DFT results

| Crystal | Space group | Case | Theory | Calculated energy gap [eV] | lab value |
|---|---|---|---|---|---|
| MgAl2Se4 | P-3m1 | - | HSEsol | 0.25 | - |
| AgNO2 | Imm2 | - | HSE | 3.72 | - |
| rock-salt NaBr | Fm-3m | - | DFT-LDA | 3.85 | band gap 7.1 eV |
| MgZn2Te3 | I-4m2 | - | HSE06@PBE | 2.39 | - |
| Na5In2Te6 | Cmc21 | - | HSE | 1.71 | - |
| RhPd3Cu4 | Im-3m | - | r²SCAN | 0.00 | - |
| Ca2NI | P63/mmc | - | r²SCAN | 2.75 | - |
| YPtAl | Pnma | - | r²SCAN | 0.00 | - |
| WSeS (tungsten sulfide selenide) | Cm | -1% (001) biaxial strain | HSE06@PBE | 1.39 | WSeS (P3m1): optical gap 1.84 eV (film, 1 layer, photoluminescence band centre) |
| YNi2B2C | I4/mmm | -2% biaxial strain in the (001) plane | r²SCAN | 0.00 | unstrained YNi2B2C (I4/mmm): band gap 0 eV (a metal, no gap) |
| Rb2CoH5 | Cmcm | - | r²SCAN | 1.62 | - |
| La3HfAs5 | P63/mcm | - | r²SCAN | 0.00 | - |
| BaMg2Sb2 | P-3m1 | -1.6% (0001) biaxial strain | mBJ | 1.30 | - |
| Na3Ga5S6 | C2/m | - | r²SCAN | 1.71 | - |
| BeB3P3O13 | P1 | - | DD-r2SCANH | 9.85 | - |
| Ba3SnO3Te | P63mc | - | HSE | 2.47 | - |
| CuHgSI | Pmc21 | - | HSE | 1.61 | - |
| hexagonal cadmium(II) telluride | - | - | HSE06@PBE | 1.50 | CdTe (wurtzite, P63mc): band gap 1.53 eV (nanostructure, micro-photoluminescence) |
| LiMnO3 | C2/m | - | r2SCAN+U | 1.14 | - |
| SrCd2As2 | P-3m1 | - | HSE06@PBE | 0.91 | - |
| RbGeSiH | Pmn21 | - | HSE | 1.65 | - |
| Cs2NaGaBr6 | Fm-3m | - | HSE | 2.66 | - |
| K3VBi2O9 | P4/mmm | - | GGA-PBEsol | 0.00 | - |
| Na2Te | Fm-3m | -0.8% uniaxial strain along [110] | GW (G0W0 from PBE) | 3.50 | - |